We ran HSE on Ba2SrAsN (Ama2, No. 40) and found that its volume is 29 Å³/atom.
We ran r²SCAN on Heusler LiNi2Sn and found that its volume is 13 Å³/atom. As measured, it has a volume of 13.25 Å³/atom (diffraction).
When Sr4FeOS4 (P6_3mc, No. 186) is calculated with r²SCAN, the volume is 24 Å³/atom.
We ran LAK on Ag (Fm-3m) and found that its volume is 19 Å³/atom. Experiment gives Ag (Fm-3m) a volume of 17.06 Å³/atom (diffraction).
We ran PET-MAD-S 1.6+D3(BJ) (machine-learned potential) on ordered Mg0.5Zn0.5Se (P3m1, No. 156) (ε_biax = +1% in the (0001) plane) and found that its volume is 24 Å³/atom.
When Pd5InAs (P4/mmm, No. 123) is calculated with r²SCAN, the volume is 16 Å³/atom.
When CrF3 (Im-3, No. 204) is calculated with r2SCAN+U, the volume is 12 Å³/atom.
When B2CO5 (C2) (no spin) is calculated with GGA-PBE, the volume is 11 Å³/atom.
We ran optB88-vdW on alpha-Pt2Si (at 2.5 gigapascals) and found that its volume is 16 Å³/atom. Experiment gives Pt2Si (I4/mmm) at ambient pressure a volume of 15.49 Å³/atom (diffraction).
We ran r²SCAN on beta-Ag2Te (P2_1/c, No. 14) and found that its volume is 23 Å³/atom. When it is measured, the volume is 22.56 Å³/atom (297 K, diffraction).
We ran SCAN on W and found that its volume is 16 Å³/atom. When W (Im-3m) is measured, the volume is 15.85 Å³/atom (298 K, diffraction).
We ran GGA-PBEsol on rutile OsO2 (at 10 gigapascals) and found that its volume is 10 Å³/atom. As measured, OsO2 (P42/mnm) at ambient pressure has a volume of 10.75 Å³/atom (diffraction).